Computed values

formula	symmetry	case	theory	remark	result	experiment
Ni31Si12	P321	-	DFT (r2SCAN)	-	resistivity times mean free path along worst axis 29.9 ×10⁻¹⁶ Ω m²	-
Ca2Co12P7	P-6	-	DFT (r2SCAN)	-	mean Bader charge (Ca) 1.33 e; mean Bader charge (Co) 0.15 e; mean Bader charge (P) -0.64 e	-
LaRuC₂	Cmcm	-	DFT (r2SCAN)	-	shear modulus 81.1 GPa; Young's modulus 208 GPa; Poisson ratio 0.28; density 7.64 g/cm³; hydrostatic bulk modulus 155 GPa; universal anisotropy index 0.98	-
Cs₂Cd₂OSe₂	C2/m	(010) face, t_film = 6.5 Å	hybrid DFT (HSE06)	-	surface energy 0.33 J/m²	-
NaScSSe	R3m	constrained to the NaYSSe lattice	hybrid DFT (HSE06)	-	theoretical band gap 2.72 eV	-
V2WTa2	R-3m	on the lattice of V2WMo2	DFT (r2SCAN)	-	resistivity times mean free path, ρλ (along c) 5.222 10⁻¹⁶ Ω m²	-
beta-CdC₂O₄	-	-	DFT (r2SCAN)	-	volume 11.8 Å³ per atom	volume = 11.66 Å³/atom (293 K, diffraction)
Pt3Sn4	C2/m	-	DFT (r2SCAN)	-	absorption of a small sphere in water (400 to 700 nm) 13 μm²/μm³; absorption of a small sphere in water (700 to 1350 nm) 4.7 μm²/μm³	-
Ta2Ru3	P-1	-	DFT (r2SCAN)	-	formation energy -0.33 eV per atom	-
Ti₂PdNi₃Al₂	P3m1	uniaxial [11̄00] strain of +1%	DFT-PBEsol	-	volume 13.6 Å³ per atom	-
Sc₂MnRh₃	Cmmm	-	MS-B86bl	-	density of states within about 0.2 eV of the Fermi level 0.310 states/eV per atom; spin polarisation near the Fermi level 26.69 %; largest spin moment on one atom 3.923 μB	-
Mg₂C₃	C2/m	uniaxial [001] strain of +1.2%	DFT (r2SCAN)	without LO-TO splitting	highest zone-center phonon 1730 cm⁻¹	-